Simulation summary

Crystal; Symmetry; expt.; Functional; Result
Ti2Ni9In; P4/mmm; -; DFT (r2SCAN); "volume magnetization μ0M 0.039 T; spin polarisation at the Fermi level -62 %"
ScCoAsH; P4/nmm; -; DFT (r2SCAN); "volume magnetization μ0M 0.17 T; spin polarisation at the Fermi level 31 %"
Y5Fe2Au; I4/mcm; -; DFT (r2SCAN); "volume magnetization μ0M 0.12 T; spin polarisation at the Fermi level -29 %"
Sr₆RuIr₂O₁₂; C2/m; -; DFT (r2SCAN); "volume magnetization μ0M 0.16 T; spin polarisation at the Fermi level -67 %"
MnFeIr₄Ga₂; P4/mmm; -; DFT (r2SCAN); "volume magnetization μ0M 0.96 T; spin polarisation at the Fermi level 81 %"
BaCuPuO5; C2/c; -; DFT (r2SCAN); "volume magnetization μ0M 0.093 T; spin polarisation at the Fermi level 100 %"
alpha-Sr₂CrO₄; -; -; r2SCAN+U; "volume magnetization μ0M 0.00 T; ferromagnetic stabilization energy relative to the lowest competing magnetic order -58 meV per magnetic atom"
La4Ag3Ga; P4/mmm; -; DFT (r2SCAN); "volume magnetization μ0M 0.015 T; spin polarisation at the Fermi level 11 %"
hexagonal Laves phase FeBe₂; -; saturation moment per atom 0.6467 μB (5 K, magnetization); DFT (r2SCAN); "volume magnetization μ0M 0.96 T; spin polarisation at the Fermi level 2 %"
Cr3Mn3Ni16Si7; R3m; -; DFT (r2SCAN); "volume magnetization μ0M 0.32 T; spin polarisation at the Fermi level -3 %"
TlCuRuCl₆; P2₁; -; r2SCAN+rVV10; volume magnetization μ0M 0.11 T
CePuCl₅; P2₁/m; -; r2SCAN+rVV10; volume magnetization μ0M 0.43 T
CrFe₂PtN; P4/mmm; -; DFT (r2SCAN); "volume magnetization μ0M 0.62 T; spin polarisation at the Fermi level -60 %"
La2CuRhO6; P-1; -; r2SCAN+U; "volume magnetization μ0M 0.19 T; spin polarisation at the Fermi level -100 %"
K₂PbCu(NO₂)₆; Fmmm; -; DFT (r2SCAN); volume magnetization μ0M 0.039 T
Li₃Mn₂PuSe₆; C2/m; -; DFT (r2SCAN); "volume magnetization μ0M 0.61 T; spin polarisation at the Fermi level 100 %"
Eu₂AsI; R3̄m; -; r2SCAN+rVV10; "volume magnetization μ0M 1.26 T; spin polarisation at the Fermi level 100 %"
VFeZn2; I4/mmm; -; DFT (r2SCAN); "volume magnetization μ0M 0.21 T; spin polarisation at the Fermi level 2 %"
La₅Sn₂Sb₂; Cmce; -; r2SCAN+rVV10; "volume magnetization μ0M 0.036 T; spin polarisation at the Fermi level 28 %"
La6RhBi2; P-62m; -; r2SCAN+rVV10; "volume magnetization μ0M 0.066 T; spin polarisation at the Fermi level -23 %"
Cs₃PaPu₃Se₈; R3̄m; -; r2SCAN+rVV10; volume magnetization μ0M 0.35 T
Sc₅Sn₂Bi; I4/mcm; -; DFT (r2SCAN); "volume magnetization μ0M 0.14 T; spin polarisation at the Fermi level 65 %"
RbCu(CO₃)₂; R3̄; -; DFT (r2SCAN); volume magnetization μ0M 0.18 T
Eu₃NbN₄; Fmm2; -; DFT (r2SCAN); "volume magnetization μ0M 1.86 T; spin polarisation at the Fermi level 100 %"